rock salt rubidium iodide (space group Fm-3m)
functional: the RPA on the volume (on PBEsol's orbitals)
RPA equilibrium volume: 49.07 Å3/atom
experiment: volume 49.47 Å³/atom (diffraction)

Cs3ScCl6 (space group Fm-3m)
functional: the RPA on the volume (on PBEsol's orbitals)
RPA equilibrium volume: 36.41 Å3/atom
experiment: volume 34.44 Å³/atom (293 K, diffraction)

Li3VS4 (space group P-43m)
functional: the RPA on the volume (on PBEsol's orbitals)
RPA equilibrium volume: 25.50 Å3/atom

K2BaTe2 (space group P-3m1)
functional: the RPA on the volume (on PBEsol's orbitals)
RPA equilibrium volume: 42.98 Å3/atom